First-principles data

Q: What does PW91 give for HfWN (P3m1)?
A: The density of states within about 0.2 eV of the Fermi level is 0.315 states/eV per atom and the mean Fermi velocity is 6.168 10⁵ m/s.

Q: What does DFT-PBEsol give for B2 ScCu (Pm-3m)?
A: The density of states within about 0.2 eV of the Fermi level is 0.669 states/eV per atom, the mean Fermi velocity is 4.966 10⁵ m/s, the shear modulus (Hill average) is 43.64 GPa, the Young's modulus (Hill average) is 114.0 GPa, the elastic constant C11 is 142.5 GPa and the elastic constant C12 is 76.14 GPa.

Q: What does DFT-PBEsol give for the (010) surface of MoP2 (Cmc21) (11.2 Å film)?
A: The density of states within about 0.2 eV of the Fermi level is 0.263 states/eV per atom.

Q: What does DFT-PBE give for ordered Ta0.5Nb0.5Si (P-6m2)?
A: The density of states within about 0.2 eV of the Fermi level is 0.850 states/eV per atom and the mean Fermi velocity is 3.931 10⁵ m/s.

Q: What does DFT-r2SCAN give for Sn3Y (Pm-3m) (on the lattice of YIn3)?
A: The density of states within about 0.2 eV of the Fermi level is 0.504 states/eV per atom and the mean Fermi velocity is 7.925 10⁵ m/s.

Task: estimate the DFT (LDA) result for La3Si2 (P4/mbm) (at 3 GPa).
Answer: density of states within about 0.2 eV of the Fermi level 1.106 states/eV per atom

Task: estimate the RPBE result for L10 AuCu (+0.5% biaxial strain in the (001) plane).
Answer: density of states within about 0.2 eV of the Fermi level 0.264 states/eV per atom and mean Fermi velocity 13.43 10⁵ m/s

Task: estimate the DFT-PBEsol result for AgLi (P-6m2) (on the lattice of LiPt).
Answer: density of states within about 0.2 eV of the Fermi level 0.308 states/eV per atom, mean Fermi velocity 9.792 10⁵ m/s, Drude plasma energy (mean over directions) 7.950 eV, Drude plasma energy (in the basal plane) 8.312 eV, Drude plasma energy (along c) 7.169 eV and resistivity times mean free path, ρλ (mean over directions) 8.272 10⁻¹⁶ Ω m²

Task: estimate the DFT-PBE result for Ag2AuCuSn2 (P-3m1).
Answer: density of states within about 0.2 eV of the Fermi level 0.345 states/eV per atom

Q: What does DFT-PBEsol give for hexagonal B2Re (at 16 GPa)?
A: The density of states within about 0.2 eV of the Fermi level is 0.205 states/eV per atom, the Drude plasma energy (mean over directions) is 6.378 eV, the Drude plasma energy (in the basal plane) is 4.734 eV, the Drude plasma energy (along c) is 8.787 eV, the resistivity times mean free path, ρλ (mean over directions) is 10.35 10⁻¹⁶ Ω m² and the resistivity times mean free path, ρλ (in the basal plane) is 16.58 10⁻¹⁶ Ω m².

Q: What does LDA+SOC give for AuCu2In (P-3m1) (remark: doubtful)?
A: The density of states within about 0.2 eV of the Fermi level is 0.371 states/eV per atom and the mean Fermi velocity is 7.223 10⁵ m/s.

Task: estimate the DFT-PBE result for Ti (P6/mmm) (at 12 GPa) (remark: doubtful: the average over energy may be far from the value at the Fermi level itself, and can even change the other way).
Answer: density of states within about 0.2 eV of the Fermi level 0.909 states/eV per atom

Q: What does DFT-PBEsol give for Al2La (Fd-3m) (on the lattice of CaAl2)?
A: The density of states within about 0.2 eV of the Fermi level is 0.622 states/eV per atom.

Q: What does DFT-PBEsol give for full-Heusler HfNi2Sn?
A: The density of states within about 0.2 eV of the Fermi level is 0.523 states/eV per atom, the mean Fermi velocity is 4.035 10⁵ m/s, the Poisson's ratio (Hill average) is 0.355, the longitudinal speed of sound in a polycrystal is 4.607 km/s, the transverse speed of sound in a polycrystal is 2.183 km/s and the elastic Debye temperature is 297.6 K.
Experimentally, it has a Debye temperature of 280 K (Heusler).

Task: estimate the DFT-PBE result for fcc Al.
Answer: density of states within about 0.2 eV of the Fermi level 0.394 states/eV per atom and mean Fermi velocity 15.04 10⁵ m/s

Task: estimate the DFT (LDA) result for Hf3VN4 (Pm-3m) (remark: not the ground state).
Answer: density of states within about 0.2 eV of the Fermi level 0.521 states/eV per atom, spin polarisation near the Fermi level 27.69 % and largest spin moment on one atom 1.085 μB

Q: What does DFT-PBEsol give for Ag (Fm-3m) (at 5 GPa)?
A: The density of states within about 0.2 eV of the Fermi level is 0.256 states/eV per atom, the mean Fermi velocity is 14.37 10⁵ m/s, the Drude plasma energy (mean over directions) is 9.353 eV and the resistivity times mean free path, ρλ (mean over directions) is 8.163 10⁻¹⁶ Ω m².
Experimentally, Ag (Fm-3m) at ambient pressure has a plasma energy of 9.2 eV (Drude plasma energy).

Task: estimate the DFT-r2SCAN result for B2 RuZr.
Answer: density of states within about 0.2 eV of the Fermi level 0.255 states/eV per atom and mean Fermi velocity 7.451 10⁵ m/s

Q: What does rev-vdW-DF2 give for BBiInN (Cm) (on the lattice of InBNSb)?
A: The density of states within about 0.2 eV of the Fermi level is 0.322 states/eV per atom and the mean Fermi velocity is 7.356 10⁵ m/s.

Q: What does DFT (LDA) give for C2TaTi (R-3m)?
A: The density of states within about 0.2 eV of the Fermi level is 0.294 states/eV per atom, the mean Fermi velocity is 6.800 10⁵ m/s, the Drude plasma energy (mean over directions) is 6.146 eV, the Drude plasma energy (in the basal plane) is 6.090 eV, the Drude plasma energy (along c) is 6.256 eV and the resistivity times mean free path, ρλ (mean over directions) is 9.492 10⁻¹⁶ Ω m².

Task: estimate the DFT-PBEsol result for ordered W0.5Mo0.5N (P-6m2).
Answer: density of states within about 0.2 eV of the Fermi level 0.511 states/eV per atom, mean Fermi velocity 6.373 10⁵ m/s, Drude plasma energy (mean over directions) 7.822 eV, Drude plasma energy (in the basal plane) 7.405 eV, Drude plasma energy (along c) 8.593 eV and resistivity times mean free path, ρλ (mean over directions) 5.477 10⁻¹⁶ Ω m²

Q: What does optB88-vdW give for BaAu2 (P6/mmm) (+0.5% biaxial strain in the (10-10) plane)?
A: The density of states within about 0.2 eV of the Fermi level is 0.322 states/eV per atom, the mean Fermi velocity is 6.227 10⁵ m/s, the energy relative to the unstrained cell is 0.166 meV/atom and the mean in-plane stress, positive in tension is 0.262 GPa.

Q: What does DFT-PBEsol give for NbMoSi4 (Cmmm)?
A: The density of states within about 0.2 eV of the Fermi level is 0.289 states/eV per atom, the shear modulus (Hill average) is 160.7 GPa, the Young's modulus (Hill average) is 380.3 GPa, the Drude plasma energy (mean over directions) is 3.984 eV, the resistivity times mean free path, ρλ (mean over directions) is 17.40 10⁻¹⁶ Ω m² and the Poisson's ratio (Hill average) is 0.183.

Task: estimate the DFT (LDA) result for AlCTi2 MAX phase (P63/mmc) (+2% biaxial strain in the (0001) plane).
Answer: density of states within about 0.2 eV of the Fermi level 0.325 states/eV per atom, energy relative to the unstrained cell 11.31 meV/atom and mean in-plane stress, positive in tension 6.855 GPa

Q: What does DFT-r2SCAN give for N4TaTiZr2 (P4/mmm)?
A: The density of states within about 0.2 eV of the Fermi level is 0.387 states/eV per atom, the shear modulus (Hill average) is 166.2 GPa, the Young's modulus (Hill average) is 418.5 GPa, the elastic constant C11 is 595.1 GPa, the elastic constant C12 is 139.8 GPa and the elastic constant C13 is 136.7 GPa.

Q: What does DFT-PBE give for Cd2ClP (R-3m)?
A: The density of states within about 0.2 eV of the Fermi level is 0.177 states/eV per atom and the mean Fermi velocity is 4.878 10⁵ m/s.

Task: estimate the LAK result for AlAuLu2Se5 (P3m1).
Answer: density of states within about 0.2 eV of the Fermi level 0.120 states/eV per atom

Task: estimate the DFT-PBEsol result for the (001) surface of PdNi5 (P2/m) (18.3 Å film).
Answer: density of states within about 0.2 eV of the Fermi level 1.727 states/eV per atom, spin polarisation near the Fermi level -79.78 % and largest spin moment on one atom 0.755 μB

Q: What does r²SCAN+SOC give for InGaAs2 (R-3m)?
A: The density of states within about 0.2 eV of the Fermi level is 0.516 states/eV per atom and the mean Fermi velocity is 7.585 10⁵ m/s.

Task: estimate the DFT-PBEsol result for Hg2Y (P6/mmm).
Answer: density of states within about 0.2 eV of the Fermi level 0.583 states/eV per atom, mean Fermi velocity 6.258 10⁵ m/s, shear modulus (Hill average) 35.39 GPa, Young's modulus (Hill average) 92.01 GPa, elastic constant C11 156.7 GPa and elastic constant C12 71.07 GPa

Task: estimate the DFT-PBE result for C2MoSi (P63mc).
Answer: density of states within about 0.2 eV of the Fermi level 0.446 states/eV per atom, shear modulus (Hill average) 84.79 GPa, Young's modulus (Hill average) 224.1 GPa, elastic constant C11 344.9 GPa, elastic constant C12 140.6 GPa and elastic constant C13 124.2 GPa

Q: What does DFT-PBEsol give for hexagonal B2Mg (at 20 GPa)?
A: The density of states within about 0.2 eV of the Fermi level is 0.219 states/eV per atom, the mean Fermi velocity is 8.793 10⁵ m/s, the Drude plasma energy (mean over directions) is 7.600 eV, the Drude plasma energy (in the basal plane) is 7.591 eV, the Drude plasma energy (along c) is 7.619 eV and the resistivity times mean free path, ρλ (mean over directions) is 8.163 10⁻¹⁶ Ω m².
Measurements on B2Mg (P6/mmm) find a plasma energy of 6.3 eV (roughly, along c, from the spectral weight below 1.7 eV, at room temperature, by ellipsometry and reflectivity, on a single crystal). Measurements on B2Mg (P6/mmm) at ambient pressure find a plasma energy of 6.3 eV (in the basal plane, 295 K, ellipsometry and reflectivity).